According to hybrid DFT (HSE06), Ge2BrCl3 [C2/m] has a calculated band gap of 3.4 eV. At the hybrid DFT (HSE06) level, Cs2GeP2 [Ibam] (-1.2% biaxial strain in the (100) plane) shows a calculated band gap of 1.9 eV. At the hybrid DFT (HSE06) level, C7H7NS4W [P-1] shows a calculated band gap of 2.2 eV. According to r²SCANh, PbHo5Te5 [C2/m] (remark: 4f levels left out) has a calculated band gap of 0.0 eV. At the hybrid DFT (HSE06) level, TlFeScCl6 [C2] shows a calculated band gap of 3.7 eV. According to hybrid DFT (HSE06), Tl3CaCu2F9 [P-3m1] has a calculated band gap of 3.4 eV. According to HSEsol, GeSc2S2Te2 [Imm2] has a calculated band gap of 0.3 eV. When LaScO3 (Pnma) is measured, the band gap is 6.0 eV (onset of optical conductivity). According to r²SCANh, orthorhombic LaScO3 (on the r2SCAN structure) has a calculated band gap of 5.5 eV. At the DD-r²SCANH level, Sr3PSb [Pmmn] shows a calculated band gap of 1.6 eV. At the hybrid DFT (HSE06) level, BiCdO2Cl [P21/m] shows a calculated band gap of 4.2 eV. At the hybrid DFT (HSE06) level, TlFeMo2O8 [Pnma] shows a calculated band gap of 3.7 eV. In the lab, CuGaO2 (R-3m) shows a band gap of 2.55 eV (powder, optical absorption). At the HISS level, alpha-CuGaO2 shows a calculated band gap of 3.4 eV. In the lab, AgInS2 (I-42d) shows a band gap of 1.87 eV (300 K). At the an optimally tuned hybrid with spin-orbit coupling level, tetragonal AgInS2 (on the r2SCAN structure) shows a calculated band gap of 1.8 eV. At the DFT (r2SCAN) level, Na2CuInF8 [P-1] shows a calculated band gap of 1.4 eV. According to LAK, Cu12Sb4S13 tetrahedrite has a calculated band gap of 0.0 eV. At the mTASK level, Ta2V3N5 [P-6m2] shows a calculated band gap of 0.0 eV. At the DFT (r2SCAN) level, GeSi3 [P-6m2] (-1% biaxial strain in the (0001) plane) shows a calculated band gap of 0.6 eV. According to r²SCAN+U, FeV(P2O7)2 [P1] has a calculated band gap of 1.4 eV. According to hybrid DFT (HSE06), Sr8AsP5 [I-4] has a calculated band gap of 0.0 eV. According to DFT (r2SCAN), Sc6CoNi2 [Immm] has a calculated band gap of 0.0 eV. At the SCAN+rVV10 level, MgHg2S3 [Cc] shows a calculated band gap of 0.9 eV. At the DFT (r2SCAN) level, Y3Cu2AuTe6 [P31m] shows a calculated band gap of 0.7 eV. At the hybrid DFT (HSE06) level, Ba5Sb2O2 [Amm2] shows a calculated band gap of 0.9 eV. At the AM05 level, Ti5In [Cmmm] (+1.5% uniaxial strain along [010], other dimensions held) shows a calculated band gap of 0.0 eV. According to hybrid DFT (HSE06), LiCe(BH4)3Cl [I-43m] has a calculated band gap of 4.6 eV. At the hybrid DFT (HSE06) level, Sn2Ta2O7 [Fd-3m] shows a calculated band gap of 2.3 eV. According to hybrid DFT (HSE06), BaAc3Fe4O12 [Amm2] has a calculated band gap of 0.0 eV. As measured, GeSe2 (P21/c) has a band gap of 2.74 eV (at an unstated temperature). At the hybrid DFT (HSE06) level, GeSe2 [I4/mcm] shows a calculated band gap of 0.0 eV. According to DFT (r2SCAN), Au4InGaSn2 [Imma] has a calculated band gap of 0.0 eV. According to hybrid DFT (HSE06), FePt2Ni [P4/mmm] has a calculated band gap of 0.0 eV. At the HSE06+D3 level, LiSnN [P63mc] shows a calculated band gap of 1.2 eV. At the hybrid DFT (HSE06) level, K3DyV2O8 [P-3m1] (remark: 4f levels left out) shows a calculated band gap of 5.0 eV.